Computed values

Compound, Space group, Case, Method, Remark, Result, measured
ScTi5, P-62m, -, PET-MAD-S 1.6 (machine-learned potential), -, K_0 91 GPa, -
NiSi2 deposited on ZnTe (001), -, -, DFT-r2SCAN, -, areal energy density of the interface 1.02 J/m^2, -
Ga5As5H5I2BrCl2, "Pmn2_1, #31", -, HSE06+D3, -, computed E_gap 2.41 eV, -
C10H9NO5S, P-1, -, r²SCAN+rVV10, -, K_0 12 GPa, -
Fm-3m Pt (100) grown on P4/mbm Mo3B2 (100), -, -, r²SCAN+rVV10, -, work of separation W_sep 5.43 J/m^2; smallest cross-interface atomic separation 2.15 Å; interfacial contact potential 1.27 eV, -
Ti2VGa, P42/mmc, -, DFT-r2SCAN, -, absolute value of the nuclear quadrupole coupling constant of vanadium 0.937 MHz; highest V NQR frequency 0.201 MHz; principal component of the electric field gradient at the gallium site 1.00 ×10²¹ V/m²; gallium electric field gradient (EFG) asymmetry parameter 0.95; absolute value of the nuclear quadrupole coupling constant of gallium 4.11 MHz; highest Ga NQR frequency 2.35 MHz, -
SrBr2·H2O, "Pnma, #62", hole transport, r²SCAN+SOC, -, Seebeck coefficient α for a doping density of 1e+18/cm³ at 900 K 727 μV K⁻¹; Seebeck coefficient α for a doping density of 1e+19/cm³ at 900 K 529 μV K⁻¹; Seebeck coefficient α for a doping density of 1e+20/cm³ at 900 K 334 μV K⁻¹; Seebeck coefficient α for a doping density of 1e+21/cm³ at 900 K 157 μV K⁻¹, -
MnCmO3, "Pnma, #62", -, DFT-HSE06, -, magnitude of the largest Cm magnetic moment within an atomic sphere 6.42 μ_B; largest unsigned sphere-projected magnetic moment among manganese sites 3.33 μ_B, -
SnPd9Mg2, "P4/mmm, #123", -, DFT-r2SCAN, -, average Bader charge of Mg 1.62 e; average Bader charge of Pd -0.46 e; average Bader charge of Sn 0.90 e, -
CaSr2Ge2, "P4/mbm, #127", -, DFT-r2SCAN, "metallic, and in good metals electrons carry most of the heat", Pugh's ratio B/G 1.45; longitudinal elastic wave velocity (v_l) 4.29 km s⁻¹; transverse sound velocity 2.57 km s⁻¹; average elastic wave velocity v_m 2.85 km s⁻¹; Debye temperature θ_D 271 K; minimum lattice thermal conductivity κ_min 0.54 W m-1 K-1, -
SnVO4, I41md, -, DFT-HSE06, -, total magnetic moment per atom 0.00 μ_B/atom, -
Hf2GaAl, Amm2, -, DFT-r2SCAN, -, K_0 128 GPa, -
Ni5CuGe3, P63/mcm, -, DFT-r2SCAN, -, hyperbolic bandwidth 0.00 eV; mean imaginary part of the interband dielectric function from 800 to 2500 nm 27, -
CoZr2N, "Cmcm, #63", -, DFT-r2SCAN, -, max. atomic moment 1.20 μ_B; magnetization 0.00 T; magnitude of the spin polarization at the Fermi level 0.00 %; energetic preference for ferromagnetism over the lowest-lying alternative ordering -16 meV per magnetic atom, -
Sn3In3Se8, "R-3m, #166", -, r²SCAN+rVV10, -, D(E_F) 0.48 per eV per atom, -
"amorphous germanium-antimony-tellurium (21 at.% Ge, 13 at.% Sb and 66 at.% Te)", -, -, r²SCAN+rVV10, a learned potential made the glass, mass density (ρ) 5.57 g/cc, -
Mo4WC5, "P-6m2, #187", -, HISS, -, computed E_gap 0.00 eV, -
(001)-oriented MnB surface, "Cmcm, #63", 17.6 Å film, DFT-PBEsol, -, total magnetic moment per atom 0.89 μ_B/atom, -
amorphous GeO2, -, "P_Ge center, mean over sites", DFT-HSE06, this method missed its lab check; a learned potential made the glass; only 1 of 6 sites gave a value, "vertical charge transition level above the VBM, charge -1 to 0 2.19 eV; vertical (Franck–Condon) -1 → 0 transition level below the CBM 2.96 eV", -
InAsTe3, "P2_1/m, #11", electrons as charge carriers, HSE06+SOC, -, Seebeck coefficient α for a doping density of 1e+18/cm³ at 900 K -91 μV K⁻¹; Seebeck coefficient α for a doping density of 1e+19/cm³ at 900 K -104 μV K⁻¹; Seebeck coefficient α for a doping density of 1e+20/cm³ at 900 K -141 μV K⁻¹, -
Ba2CuWO6, I4/mmm, at 600 K, DFT-r2SCAN, -, upper cut-off frequency enclosing 50% of the integrated spectral thermal conductivity κ(ω) for 100 nm grains 83 cm-1; upper cut-off frequency enclosing 90% of the integrated spectral thermal conductivity κ(ω) for 100 nm grains 351 cm-1, -
AgAuAl2O4, P-6m2, -, HSE06+SOC, -, undoped Seebeck coefficient at 900 K in the density-of-states scattering model -608 μV K⁻¹, -
BaSi4O9, "P-6c2, #188", K_Ba center, DD-RSH-CAM, further charges may be stable, "zero-phonon line energy E_ZPL for capture of an electron by the defect with charge 0 6.34 eV; lattice reorganization energy λ (e⁻ capture, initial q = 0) 1.79 eV; avg. phonon energy (e⁻ capture at q = 0) 89 meV; lower bound on the electron–phonon coupling strength (Huang–Rhys S) for electron capture at defect charge 0 20.0; classical barrier for electron capture by multiphonon emission at a center of charge 0 2.90 eV; peak emission energy E_em for electron capture at charge 0 (if radiative) 4.56 eV", -
InAlP2, P-4m2, +2% biaxial strain in the (001) plane, AM05, -, computed lowest direct band-gap energy E_dir 1.609 eV, "In0.5Al0.5P (zincblende random alloy, F-43m): smallest direct gap 2.6 eV (film, low-temperature optical absorption)"
GeSi2N4, "Fd-3m, #227", -, DFT-PBEsol, -, lowest zone-centre optic mode frequency (negative when imaginary) 258.2 cm-1; average κ_L at room temperature 89.09 W m-1 K-1; direction-averaged lattice contribution to the thermal conductivity at room temperature with every element isotopically pure 98.01 W m-1 K-1, -
crystalline Al3Ti in contact with HfSiO4, -, -, r²SCAN with HSE06 band edges, a learned potential made the glass; doubtful, p-type SBH 4.752 eV, -
Ag2LaBa, "P4/mmm, #123", -, DFT-r2SCAN, -, "abs. cross section per particle volume (small sphere in water, 400–700 nm) 28 μm²/μm³; abs. cross section per particle volume (small sphere in water, 700–1350 nm) 11 μm²/μm³", -
CaBi2Nb2O9, Cmc21, -, r²SCAN+rVV10, -, K_0 83 GPa, -
Fdd2 PtF4 (100) grown on Pbcn MgNb2O6 (100), -, -, r²SCAN+rVV10, -, work of separation W_sep 0.984 J/m^2; smallest cross-interface atomic separation 2.00 Å; dipole-induced potential shift at the interface 3.62 eV, -
Sn4PtRh3Ba2, "P-4m2, #115", -, DFT-r2SCAN, -, average Bader charge of Ba 1.28 e; average Bader charge of Rh -0.90 e; average Bader charge of Pt -1.08 e; average Bader charge of Sn 0.31 e, -
SrF3, "P2_1/m, #11", -, r²SCAN shifted to the HSE06 gap, -, "computed absorption threshold measured from the band-gap energy 0.01 eV; direct absorption onset at α = 10 μm⁻¹ 4.00 eV; linear absorption coefficient (direct transitions, 589 nm) 0.00 per μm; η_max of an ideal 0.5 μm thick solar cell (direct transitions only) 0.0 %", -
PtS, "P4_2/m, #84", "Er_Pt center, site 2e at 0 0 0.25, in the growth that favours it most", r²SCAN with HSE06 band edges, -, E_form (E_F at midgap) 0.76 eV, -